DFT results

monoclinic CuCdAlS3 in No. 8, T/K = 300 by r²SCAN -> lattice contribution to the thermal conductivity parallel to a 4.9 W/m-K, κ_lat (b axis) 6.9 W/m-K, κ_lat (c axis) 5.0 W/m-K
orthorhombic Pd2Ga in No. 62 by optB86b-vdW -> cell volume per atom 14.7 Å³/atom [experiment: volume 14.54 Å³/atom (diffraction)]
fcc Al(110) contact on tetragonal AgAlS2(101) by r²SCAN+rVV10 with HSE06 band edges (remark: this method failed a lab check: a barrier's change between two metals on one substrate) -> barrier height ΦBn 1.43 eV, barrier height ΦBp 1.76 eV
tetragonal strontium lanthanum gallate in No. 107 by r²SCAN -> electron polaron coupling constant α 2.56, stabilisation energy of the electron polaron 161 meV, electron polaron mass 1.2 m₀, Fröhlich polaron coupling constant for holes 4.91, polaron binding energy Ep (holes) 317 meV, effective mass of the hole polaron 10 m₀
rhombohedral HgGaSbTe in No. 160 by r²SCAN+rVV10 -> single-crystal elastic constant C11 79.0 GPa, single-crystal elastic constant C12 30.5 GPa, single-crystal elastic constant C13 30.3 GPa, single-crystal elastic constant C33 98.4 GPa, single-crystal elastic constant C44 20.1 GPa, single-crystal elastic constant C14 -7.4 GPa
cubic LiRhAl2 in No. 225 by HSE -> cell volume per atom 13.4 Å³/atom [experiment: volume 13.35 Å³/atom (diffraction)]
silicon-I, carbon–gold complex (C_{i}–Au_{Si}) by r²SCAN (remark: Au_Si–C_i(-1) can rearrange into a lower defect; Au_Si–C_i can rearrange into a lower defect) -> (0/1−) charge transition level above the VBM 0.44 eV, (1−/2−) charge transition level above the VBM 0.80 eV
rhombohedral Ca3Pd2Zn7 in No. 166 by r²SCAN -> shear modulus G 27.6 GPa, Young's modulus E 72.9 GPa, Poisson's ratio (μ) 0.32, theoretical density 5.96 g cm⁻³, inverse volume compressibility 67.8 GPa, universal anisotropy factor AU 0.13
cubic Ba2TiPoO6 in No. 225 by r²SCAN -> energy above the hull (EAH) 18 meV/atom, cohesive energy (E_coh) 5.46 eV/atom, theoretical density 7.05 g cm⁻³, SOC-corrected formation energy -2.590 eV/atom
orthorhombic LiRh3 in No. 44 by r²SCAN -> plasma frequency 6.6 eV, rms Fermi velocity √⟨v_F²⟩ 0.52 ×10⁶ m/s, spin-summed density of states at the Fermi energy 0.81 per eV per atom, electron-phonon coupling parameter λep 0.41, transport EPC parameter 0.45, energy below which phonons contribute 50% of the transport coupling constant λtr 20 meV
tetragonal Hf2NbAg in No. 123 by GGA-PBEsol -> density of states N(E) averaged over approximately EF ± 0.2 eV 0.981 states/eV per atom, mean Fermi speed 3.722 10⁵ m/s, Hill shear modulus 36.18 GPa, Young's modulus E in the Hill approximation 99.21 GPa, elastic stiffness constant C11 158.2 GPa, elastic stiffness constant C12 139.3 GPa
cubic CsKGeCl6 in No. 216 by vdW-DF -> lowest optical-branch frequency at the BZ center (negative for an imaginary mode) 45.52 cm-1
MnIr3Zn2 in Cmmm by r²SCAN -> EFG Vzz (Mn) -0.38 ×10²¹ V/m², EFG asymmetry parameter η at the Mn site 0.53, magnitude of CQ(Mn) 3.05 MHz, maximum manganese nuclear quadrupole resonance (NQR) frequency 0.870 MHz
monoclinic Pt3Bi4 in No. 12 by r²SCAN+rVV10 -> L* 85, a* coordinate in CIELAB color space 0.00, yellowness (b*) 6, colour coordinate C* (CIELAB) 6
orthorhombic ordered Mg0.5Zn0.5Te in No. 31 by rSCAN -> calculated energy gap 2.21 eV
trigonal SnGe5Se5Te in No. 156, at a pressure of 1.5 GPa by HSE -> lowest optical-branch frequency at the BZ center (negative for an imaginary mode) 36.19 cm-1
trigonal Pb3ZnTaNbO9 in No. 156 by r²SCAN -> cell volume per atom 13.5 Å³/atom
SrHfSi2O7 in C2 by r²SCAN -> single-crystal elastic constant C11 297 GPa, single-crystal elastic constant C12 88.1 GPa, single-crystal elastic constant C13 106 GPa, single-crystal elastic constant C22 196 GPa, single-crystal elastic constant C23 124 GPa, single-crystal elastic constant C33 222 GPa
monoclinic Cs5AmO6 in No. 12 by r²SCAN -> conduction-band density-of-states effective mass 6.7 m₀, Nc at room temperature 4.3e+20 cm⁻³, gap to the next-higher conduction band in the same spin channel 0.00 eV, energy separation to the opposite-spin conduction band minimum 0.97 eV, hole effective mass 13 m₀, mh* (DOS) 6.6 m₀
ε-tetramanganese nitride by PBEsol+SOC -> density of states N(E) averaged over approximately EF ± 0.2 eV 1.093 states/eV per atom, highest spin magnetic moment among all atomic sites 3.651 Bohr magnetons, maximum absolute m_orb over all atomic sites 0.003 Bohr magnetons [experiment: ordered moment 3.8 μB (for Mn, 1a site)]
monoclinic Pt16ZrBi in No. 12 by GFN1-xTB (tight binding) -> Hill shear modulus 17.60 GPa, Young's modulus E in the Hill approximation 50.99 GPa, Poisson's ratio (Voigt–Reuss–Hill average) 0.449, speed of sound (longitudinal, polycrystalline) 3.287 km s⁻¹, polycrystalline shear wave velocity 1.001 km s⁻¹, θD^el 129.6 K
(101) tetragonal LaScSb surface in No. 139, La termination above Sc by r²SCAN+rVV10 -> work function Φ 3.04 eV
LiDyP4O12 in C2/c by HSE (remark: 4f levels left out) -> calculated Eg^dir 8.13 eV
ScZrFeCo in P4mm by r²SCAN -> saturation magnetic polarisation Js 0.008 T, spin polarisation at the Fermi level -39 %